DFT results

## SrK3F5 [Cmc21, no. 36]
r2SCAN meta-GGA results
computed E_g^dir: 7.11 eV

## tellurium(IV) oxide [C2/c, no. 15]
HSE06 hybrid DFT results
computed E_g^dir: 4.79 eV
bandgap calculated with spin–orbit coupling (SOC): 3.72 eV
computed smallest same-k valence-to-conduction gap with SOC: 4.75 eV
observed: TeO2 (alpha-TeO2 (paratellurite), P41212): smallest direct gap = 3.79 eV (powder, diffuse reflectance spectroscopy); TeO2 (α, P41212): optical gap = 3.75 eV

## Cu2Y2O2SeS [P4mm, no. 99]
HSE06 hybrid DFT results
computed E_g^dir: 2.55 eV
bandgap calculated with spin–orbit coupling (SOC): 2.52 eV

## TaTl3S4 [I-43m, no. 217], lattice parameters and atomic positions from r2SCAN+rVV10
G₀W₀@r2SCAN results
computed E_g^dir: 3.71 eV
observed: band gap = 2.7 eV (optical absorption edge)

## C14H8Br6 [P-1, no. 2]
r2SCAN+rVV10 results
computed E_g^dir: 2.60 eV

## magnesium germanium diarsenide [P41212, no. 92]
HSE06 hybrid DFT results
computed E_g^dir: 1.57 eV

## orthorhombic yttrium indate
HSE06 hybrid DFT results
computed E_g^dir: 4.28 eV
bandgap calculated with spin–orbit coupling (SOC): 4.28 eV
observed: YInO3 (P63cm): band gap = 3.8 eV (powder, diffuse reflectance edge)

## CaBa2Cs6I12 [R-3, no. 148]
HSE06 hybrid DFT results
computed E_g^dir: 4.72 eV

## MoRbF6 [Immm, no. 71]
HSE06 hybrid DFT results
computed E_g^dir: 2.23 eV

## magnesium orthotellurate [R-3, no. 148]
HSE06 hybrid DFT results
computed E_g^dir: 5.45 eV
bandgap calculated with spin–orbit coupling (SOC): 5.22 eV
mass density: 4.48 g/cm³
decomposition energy (negative if stable): -54 meV/atom
observed: density = 4.47 g/cm³ (rhombohedral Mg3TeO6 type, X-ray density)

## C16H16N2O2 [P-1, no. 2]
HSE06 hybrid DFT results
computed E_g^dir: 3.44 eV
bandgap calculated with spin–orbit coupling (SOC): 3.41 eV

## AlRhZrMg [F-43m, no. 216]
HSE06 hybrid DFT results
computed E_g^dir: 1.62 eV
bandgap calculated with spin–orbit coupling (SOC): 0.92 eV